Ba3LuSb2O9 (Immm) (gap: G0W0, wavelength: 285, thickness: 500) was studied in G0W0 from r2SCAN, where its computed Eg (G0W0, target gap for shifting the spectrum) equals 3.36 eV and its computed G₀W₀ gap equals 3.36 eV.
LiTaMoO6 (P-421m) was studied in G0W0 from r2SCAN, where its computed Eg (G0W0, target gap for shifting the spectrum) equals 4.12 eV and its computed G₀W₀ gap equals 4.12 eV.
In experiments on BaZr0.5Sn0.5O3 (alloy, Pm-3m), the band gap is 4.2 eV (UV-vis diffuse reflectance at room temperature). Ba2ZrSnO6 (Fm-3m) was studied in G0W0 from r2SCAN, where its computed Eg (G0W0, target gap for shifting the spectrum) equals 6.39 eV and its computed G₀W₀ gap equals 6.39 eV.